Simulation summary

At the r²SCAN+U level, Ba2ClF7MnNi (P2_1/m, No. 11) shows a cell volume per atom of 16.1 Å^3/atom. Experiment gives it a volume of 16.18 Å³/atom (diffraction).
According to r2SCAN, AlB4Cr4 (Immm, No. 71) has a cell volume per atom of 8.8 Å^3/atom.